Calculated properties

Crystal, Space group, System, Method, Remark, Result, observed
tetragonal Au2MgSc2, "P4/mbm, no. 127", -, r2SCAN, -, computed band gap 0.00 eV, -
cubic Br3Mg3P, "Pm-3m, no. 221", -, HSE06, -, bulk modulus 51 GPa, -
monoclinic HNaO4Se, "P2_1/c, no. 14", -, r2SCAN, -, highest polar longitudinal frequency 3169 cm-1, -
orthorhombic Br4Na2Zn, "Pnma, no. 62", -, r2SCAN+rVV10, -, mean on site force constant (Na) 32 N/m; mean on site force constant (Zn) 110 N/m; mean on site force constant (Br) 60 N/m, -
orthorhombic GeHgLi2S2Se2, "Fmm2, no. 42", -, HSE06, -, computed smallest direct gap 2.147 eV; shear modulus (Hill average) 17.99 GPa; Young's modulus (Hill average) 46.79 GPa; Poisson's ratio (Hill average) 0.300; longitudinal speed of sound in a polycrystal 3.699 km/s; transverse speed of sound in a polycrystal 1.976 km/s, -
AlB2-type CrB2, P6/mmm, +0.75% shear strain between [1-100] and [11-20], MS-B86bl, -, density of states within about 0.2 eV of the Fermi level 0.442 states/eV per atom; mean Fermi velocity 3.280 10⁵ m/s; spin polarisation near the Fermi level 61.27 %; largest spin moment on one atom 2.000 μB; energy relative to the unstrained cell 0.319 meV/atom; shear stress 1.683 GPa, "CrB2 (P6/mmm): ordered moment 0.5 μB (for Cr, in a cycloidal order, by neutron scattering, on a very thin sample)"
rhombohedral Al2Hf5N3, "R-3m, no. 166", "ε_[11-20] = -1%, uniaxial", r2SCAN, -, lattice constant c 51.00 Å; density 11.15 g/cm³; mean distance to the nearest neighbour 2.373 Å; shortest distance from Hf to its first shell of neighbours 2.226 Å; longest distance from Hf to its first shell of neighbours 2.287 Å; mean transverse strain 0.224 %, -
orthorhombic C2Cl4N3P, "Cmcm, no. 63", -, r2SCAN+rVV10, -, mean Bader basin volume (C) 5.6 Å³; mean Bader basin volume (P) 4.7 Å³; mean Bader basin volume (N) 16.1 Å³; mean Bader basin volume (Cl) 30.8 Å³, -
Si0.21875Ge0.78125/Si0.9375Sn0.0625 on Si0.9375Sn0.0625(001), -, -, HSE06 + SOC, -, electron barrier from the first layer into the second -0.348 eV; hole barrier from the first layer into the second 0.566 eV; computed first layer's gap 0.741 eV; computed second layer's gap 0.959 eV, -
ZrTiNi, Pnma, -, r2SCAN, -, unscreened plasma energy of free electrons 2.63 eV; least unscreened plasma energy over polarisations 2.49 eV; lowest plasmon 15.61 eV; sunlight absorbed by an opaque piece 44 %; daylight through a 10 nm film 21 %; width of hyperbolic range 0.00 eV, -
NiCu4Zn15, P4/mmm, -, r2SCAN, -, states at the Fermi level 0.21 per eV per atom, -
monoclinic Fe2LiMn2O16P4, "Pm, no. 6", -, r2SCAN+U, -, "electrons per atom (filled shells, Mn 3d) 5.0; band centre from the valence band top (filled shells, Mn 3d) -3.32 eV; electrons per atom (filled shells, Fe 3d) 5.6; band centre from the valence band top (filled shells, Fe 3d) -7.46 eV; electrons per atom (filled shells, P 3p) 1.0; band centre from the valence band top (filled shells, P 3p) -6.70 eV", -
Br2Ti, -, "vanadium at the Ti position in a sheet, 12.5% V substitution", PBEsol, -, work function 4.01 eV, -
MnPd7Sb2Te2, I4/mmm, 121Sb Mössbauer spectrum, r2SCAN, -, isomer shift against InSb (Sb) -0.40 mm/s; quadrupole coupling (Sb) 7.51 mm/s; field gradient Vzz (Sb) -17.1 ×10²¹ V/m²; field gradient's asymmetry (Sb) 0.00, -
ZnS, F-43m, "Mg migration by the interstitial mechanism, zinc-blende, charge +2", HSE06, -, migration barrier (in all three dimensions) 0.94 eV, -
rhombohedral Ni3Pd3S8, "R-3m, no. 166", -, r2SCAN, -, "electrons per atom (filled shells, Ni 3d) 8.5; band centre from the Fermi level (filled shells, Ni 3d) -3.01 eV; electrons per atom (filled shells, Pd 4d) 8.8; band centre from the Fermi level (filled shells, Pd 4d) -3.60 eV; electrons per atom (filled shells, S 3p) 4.5; band centre from the Fermi level (filled shells, S 3p) -4.43 eV", -
trigonal CaGa2MgPt2, "P-3m1, no. 164", -, r2SCAN, -, plasma frequency 6.30 eV; rms Fermi velocity 8.49 ×10⁵ m/s; resistivity times mean free path 11.2 ×10⁻¹⁶ Ω m²; lowest plasma frequency 4.17 eV; highest plasma frequency 7.13 eV; resistivity times mean free path along best axis 9.10 ×10⁻¹⁶ Ω m², -
tetragonal CeGeHPd, "P4/nmm, no. 129", -, r2SCAN, -, mean Bader basin volume (Ce) 20.2 Å³; mean Bader basin volume (Pd) 18.6 Å³; mean Bader basin volume (Ge) 19.9 Å³; mean Bader basin volume (H) 8.1 Å³, -
monoclinic CuF5In, "C2/c, no. 15", -, r2SCAN, without LO-TO splitting, highest zone-center phonon frequency 586 cm-1, -
monoclinic C10H10F4N3NbO, "Cc, no. 9", -, r2SCAN+rVV10, -, gap slope with pressure -174 meV/GPa; computed gap slope with log volume 3.12 eV; hydrostatic bulk modulus 17.9 GPa, -
tetragonal AgBO4Zn2, "I-42m, no. 121", -, r2SCAN, -, elastic constant (C11) 248 GPa; elastic constant (C12) 160 GPa; elastic constant (C13) 142 GPa; elastic constant (C33) 165 GPa; elastic constant (C44) 59.2 GPa; elastic constant (C66) 67.5 GPa, -
tetragonal InScY, "I4mm, no. 107", -, r2SCAN, -, net magnetic moment 0.00 μB/atom, -
MgO, Fm-3m, F on O's site next to a vacancy of O, HSE06, -, transition level above valence band (+3/+2) 2.16 eV; transition level below conduction band (+3/+2) 4.38 eV; transition level above valence band (+2/+1) 3.30 eV; transition level below conduction band (+2/+1) 3.24 eV, -
trigonal AsHSrZn, "P3m1, no. 156", -, HSE06, -, volume 18.7 Å³/atom, -